Calculated properties

1. C6H14N4O8S2 [Cc]: hybrid DFT (HSE06) computed bandgap energy 4.65 eV
2. thorium oxyselenide (ThOSe) [P4/nmm]: r2SCAN0 computed bandgap energy 2.56 eV; vs observed: band gap 1.65 eV (single crystal, single-crystal optical absorption)
3. Rb3AgF8 [P63mc]: DFT (r2SCAN) computed bandgap energy 0.00 eV
4. Ru9Ni [P-6m2], -3.6% biaxial strain in the (0001) plane: hybrid DFT (HSE06) computed bandgap energy 0.00 eV
5. Mn3Zr2Si [P6_3/mmc], spin-paired calculation: DFT (r2SCAN) computed bandgap energy 0.00 eV
6. CuAgCd [I4mm]: r2SCAN+D3(BJ)-ATM computed bandgap energy 0.00 eV
7. LaCN2F [Cmcm]: DFT (r2SCAN) computed bandgap energy 3.12 eV
8. SnCdTl2Se4 [I-42m], geometry optimized at the r²SCAN+rVV10 level: hybrid DFT (HSE06) computed bandgap energy 1.11 eV; vs observed: band gap 1.39 eV (optical)
9. CdZn3Te2Se2 [Pmm2]: rSCAN computed bandgap energy 1.12 eV
10. Ti2HfGeO8 [Cmmm]: hybrid DFT (HSE06) computed bandgap energy 3.45 eV
11. Ba2LaTaO6 [R-3], -1.5% biaxial strain in the (11-20) plane: r2SCANh (remark: doubtful: the cells may differ in a second way, such as a distortion that only some of them made, so their differences needn't come from the stated change) computed bandgap energy 4.96 eV
12. Co8MnS8 [Fm-3m]: hybrid DFT (HSE06) computed bandgap energy 0.45 eV